First-principles data

crystal, space group, system, theory, remark, result, lab value
InGa3P4, P3m1, -2% biaxial strain in the (10-10) plane, r2SCAN+rVV10, -, direction-averaged hole mass mh (harmonic mean) 0.320 m_0; strain energy per atom 10.26 meV per atom; direction-averaged in-plane stress σip (positive for tension) -3.814 GPa, -
BiScBa₂O₆, R3̄, -, r2SCAN, doubtful: two programs disagree under PBEsol, direction-averaged hole mass mh (harmonic mean) 1.250 m_0, -
Al₄ZnAs₄S, R3m, -2.4% biaxial strain in the (0001) plane, PBEsol, -, direction-averaged hole mass mh (harmonic mean) 0.303 m_0; strain energy per atom 12.87 meV per atom; direction-averaged in-plane stress σip (positive for tension) -3.994 GPa, -
Zn₄PbSSe₄, I4̄m2, -, r2SCAN, -, direction-averaged hole mass mh (harmonic mean) 0.806 m_0, -
CdZn3S2Te2, Pm, -, LDA, -, direction-averaged hole mass mh (harmonic mean) 0.212 m_0, -
Bi₆O₈Se, R3̄, on the lattice of Bi6O8S, HLE16, -, direction-averaged hole mass mh (harmonic mean) 1.719 m_0, -
TiNa₂Rb₂Se₄, C222, -, LDA, -, direction-averaged hole mass mh (harmonic mean) 1.014 m_0, -
PbS, P63mc, -2% biaxial strain in the (0001) plane, r2SCAN-L, -, direction-averaged hole mass mh (harmonic mean) 0.409 m_0, "unstrained PbS (halite, Fm-3m): hole mass 0.1 m_e (density-of-states)"
Sr₂BaTeSeS, P1, 1 + 1 superlattice, r2SCAN, -, direction-averaged hole mass mh (harmonic mean) 0.544 m_0, -
ZnTe, R3̄m, -, rev-vdW-DF2, -, direction-averaged hole mass mh (harmonic mean) 0.388 m_0; polycrystalline shear modulus in the Voigt-Reuss-Hill approximation 14.70 GPa; E_Hill 36.74 GPa; elastic stiffness constant C11 73.78 GPa; elastic stiffness constant C12 22.42 GPa, "ZnTe (F-43m): hole mass 0.68 m_e, shear modulus 23.4 GPa, Young's modulus 61.1 GPa"
RbCsO₂, C2/c, -, r2SCAN, -, direction-averaged hole mass mh (harmonic mean) 4.262 m_0, -
Ir₃Na₃Se₅S, Cm, -, LDA, doubtful, direction-averaged hole mass mh (harmonic mean) 0.953 m_0, -
NaIBr3, P-1, -, N12-SX, doubtful, direction-averaged hole mass mh (harmonic mean) 0.865 m_0, -
paraelectric Al₂BaO₄, -, -2.4% biaxial strain in the (0001) plane, HSE06, doubtful, direction-averaged hole mass mh (harmonic mean) 1.867 m_0, -
NbGaSr₂O₆, Fm3̄m, -, r2SCAN+rVV10, -, direction-averaged hole mass mh (harmonic mean) 1.215 m_0, -
C₂H₆Zn, P2₁/c, -, r2SCAN+D3(BJ), doubtful, direction-averaged hole mass mh (harmonic mean) 1.732 m_0, -